DFT results

Formula  Symmetry  System  expt.  Method  Remark  Result
Ca4ZnCoSi4O14  P-4, No. 81  -  -  r²SCAN+U  has imaginary modes  minimum phonon frequency (negative if imaginary) -31 1/cm; highest phonon frequency ω_max 1084 1/cm; highest Γ-point LO phonon wavenumber 1082 1/cm
Fm-3m Al(100) on R-3m CaCN2(01-12)  -  -  -  r²SCAN+rVV10 with HSE06 band edges  this method failed a lab check: a barrier's change between two metals on one substrate  n-type Schottky barrier 1.78 eV; p-type Schottky barrier 3.08 eV
scheelite-type CaMoO4  I41/a  -  volume 12.99 Å³/atom (298 K, diffraction)  PBEsol  -  average volume per atom 12.8 A^3/atom
amorphous Ta2O5-Al2O3-ZrO2-BaO (molar ratio 48:14.6:29.3:8.1)  -  -  -  r²SCAN+rVV10  a learned potential made the glass; this method failed its lab check; its conductivities tend to be low  thermal conductivity at 600 K from Allen-Feldman theory 0.869 W/(m K)
yttrium scandium silicide Y3ScSi3  Cmcm, No. 63  -  -  r2SCAN  the magnetic order is undecided  maximum local magnetic moment 0.20 μ_B; saturation magnetic polarisation Js 0.00 T; unsigned degree of spin polarisation at EF 0.00 %; E(lowest non-FM order) − E(FM) -1 meV per magnetic atom
radium lead fluoride RaPbF4  P4/nmm, No. 129  -  -  r²SCAN+rVV10  -  distance to the convex hull 6 meV/atom; E_coh 4.73 eV atom⁻¹; calculated density 7.96 g cm⁻³; formation energy per atom including spin-orbit coupling -3.289 eV atom⁻¹
silver thallium telluride AgTlTe  P-6m2, No. 187  -  -  r²SCAN+SOC  doubtful: it includes the strain energy of another functional's geometry  total-energy difference E − E_Pnma 26.80 meV/atom
Y2PdAg intermetallic  Fm-3m, No. 225  cell parameters taken from Sc2PdAg  -  r2SCAN  -  bulk modulus 170 GPa
Pd5Ag2 intermetallic  C2/c, No. 15  (100) surface, slab thickness = 12.3 Å  -  PBEsol  -  electronic DOS in a window of about ±0.2 eV centered on the Fermi energy 1.528 states/eV per atom
manganese tin oxide MnSn2O6  P42/mnm, No. 136  600 K  -  r²SCAN+U  -  phonon frequency below which 50% of the heat is carried 85 1/cm; phonon frequency below which 90% of the heat is carried 219 1/cm
C14H28CoN2O16P4  P-1, No. 2  -  -  r²SCAN+rVV10  -  elastic stiffness C11 47.9 GPa; elastic stiffness C12 18.0 GPa; elastic stiffness C13 10.0 GPa; elastic stiffness C22 42.2 GPa; elastic stiffness C23 6.7 GPa; elastic stiffness C33 38.2 GPa
Cd4Te3Se  P-43m, No. 215  tellurium on the cadmium site  -  r²SCAN+rVV10 with HSE06 band edges  -  no. of unpaired e⁻ (charge +2) 0.00; no. of unpaired e⁻ (charge +1) 1; no. of unpaired e⁻ (charge 0) 0.00
MgTaCo2  P4/mmm  +1.6% biaxial strain in the (001) plane  -  PET-OMat-S (machine-learned potential)  -  wavenumber of the lowest-lying optical phonon at the Brillouin zone centre (negative if imaginary) 138.4 1/cm
titanium tungsten boride Ti2WB6  P6/mmm, No. 191  -  -  r2SCAN  -  product of resistivity and electron mean free path along the least favourable axis 9.57 ×10⁻¹⁶ Ω m²
monoclinic Lu2O3  C2/m, No. 12  -  Lu2O3 (Ia-3): Young's modulus 204 GPa, bulk modulus 161 GPa (powder, sonic resonance); Lu2O3 (Mn2O3 type, Ia-3): shear modulus 69.31 GPa (polycrystal, 293 K, 96% dense, resonance), Poisson's ratio 0.287 (polycrystal, 293 K, 96% dense, resonance); Lu2O3 (phase not stated): density 9.42 g/cm³ (cubic)  r2SCAN  -  rigidity modulus 77.4 GPa; Young's modulus of elasticity 202 GPa; Poisson's coefficient ν 0.30; calculated density 10.3 g cm⁻³; hydrostatic bulk modulus 169 GPa; universal anisotropy index (5G_V/GR + KV/KR − 6) 0.81
TiAl3-type HfGa3  -  neutral gallium vacancy, 2b lattice site, (x, y, z) = (0, 0, 0.5), Ga-rich chemical potential limit  -  r2SCAN  -  defect formation enthalpy ΔHf 1.75 eV
FeGa4  Im-3m  -  -  r2SCAN  -  saturation magnetic polarisation Js 0.25 T; P(EF) 66 %
Tl3Cr2PaSe6  C2/m  -  -  r²SCAN+rVV10  -  Tl 6s contribution to N(EF) in states per eV per Tl atom 0.026; Tl 6p contribution to N(EF) in states per eV per Tl atom 0.26; Cr 3d contribution to N(EF) in states per eV per Cr atom 0.86; Pa 6d contribution to N(EF) in states per eV per Pa atom 0.11; Pa 5f contribution to N(EF) in states per eV per Pa atom 1.87; Se 4p contribution to N(EF) in states per eV per Se atom 0.15
ZrSi2O6  C2/c, No. 15  oxygen vacancy, crystallographic site 8f, atomic coordinates (0.14, 0.5, 0.96)  -  DD-RSH-CAM  further charges may be stable  (2+/0) defect level above the top of the valence band 5.59 eV; (2+/0) defect level below the bottom of the conduction band 3.58 eV; (0/−) defect level above the top of the valence band 8.06 eV; (0/−) defect level below the bottom of the conduction band 1.12 eV
TiW3S6Se2  R-3m  -  -  PBEsol  doubtful: two programs disagree under PBEsol  reflectance R at λ = 589 nm 30.87 %; imaginary refractive index (589 nm) 1.585; imaginary refractive index (193 nm) 1.869
sodium lanthanum samarium sulfide Na3La2SmS6  C2/m, No. 12  -  -  r²SCAN+rVV10  -  lanthanum electric field gradient (Vzz) 4.80 ×10²¹ V/m²; EFG asymmetry parameter η at the La site 0.06; unsigned quadrupole coupling constant (QCC) of La 23.9 MHz; highest nuclear quadrupole resonance frequency of lanthanum 5.12 MHz
V8Cr intermetallic  I4/mmm, No. 139  -  -  r2SCAN  -  highest spin moment in any atom-centred sphere 0.82 μ_B
Rh3Co4Ni intermetallic  Pm, No. 6  -  -  r2SCAN  -  electronic DOS in a window of about ±0.2 eV centered on the Fermi energy 0.953 states/eV per atom; spin polarization near the Fermi level -50.37 %; maximum atom-resolved spin moment 2.099 μ_B
Ba4BiScTi4O15  Cmmm  -  -  r²SCAN shifted to the HSE06 gap + SOC  -  direct absorption onset at α = 1 μm⁻¹ 3.38 eV; calculated offset of the absorption onset above the band gap 0.39 eV; direct absorption onset at α = 10 μm⁻¹ 3.65 eV; α_dir(589 nm) 0.00 per μm; ideal solar cell efficiency for a 0.5 μm thick absorber with direct absorption only 1.5 %
Mg9InSn2 intermetallic  P4/mmm, No. 123  -  -  r2SCAN  -  rigidity modulus 26.5 GPa; Young's modulus of elasticity 66.9 GPa; Poisson's coefficient ν 0.26; calculated density 3.57 g cm⁻³; hydrostatic bulk modulus 47.1 GPa; universal anisotropy index (5G_V/GR + KV/KR − 6) 0.07
nickel indium antimonide Ni6InSb  P-6m2, No. 187  -  -  r2SCAN  -  wavenumber of the lowest-lying optical phonon at the Brillouin zone centre (negative if imaginary) 99.93 1/cm
scandium vanadium rhodium boride Sc2VRh5B2  P4/mbm, No. 127  neutral vanadium on the rhodium site (14-fold site), 40-atom cell, μi = μi(pure element)  -  r2SCAN  doubtful  defect formation enthalpy ΔHf 1.06 eV
Ga3BP4  R3m  -1% uniaxial strain along [0001]  -  GFN1-xTB (tight binding)  -  strain energy 0.959 meV/atom; σ (uniaxial, tension positive) -1.538 GPa
PtS2  R-3m  interstitial Li  -  HSE06  -  (+/0) defect level above the top of the valence band 1.46 eV; (+/0) defect level below the bottom of the conduction band 0.30 eV
amorphous B2O3-SiO2-P2O5 (molar ratio 34.1:48.5:17.4)  -  -  -  r²SCAN+rVV10  a learned potential made the glass; the cells have voids  mass density (ρ) 2.19 g cm⁻³
Al4NP2Bi  Pmm2  on the lattice of Ga4NP2Bi  -  PBEsol  -  wavenumber of the lowest-lying optical phonon at the Brillouin zone centre (negative if imaginary) 45.13 1/cm
Rb3Au7  Cmmm  -  -  r²SCAN + SOC  The undoped crystal's own electrons and holes change the coefficient by 10 μV/K or more up to 10²¹ per cm³ at 300 K, up to 10²¹ at 600 K and up to 10²¹ at 900 K, and the second set's often at heavier doping and lower temperature too. Those values, of which some even have their sign reversed, hang on the overlap, and on giving electrons and holes the same relaxation time. r2SCAN can close a real gap. HSE06 gives these bands no gap  Seebeck coefficient along c at zero doping and T = 300 K -4 uV/K; Seebeck coefficient along c at zero doping and T = 600 K -7 uV/K; Seebeck coefficient along c at zero doping and T = 900 K -7 uV/K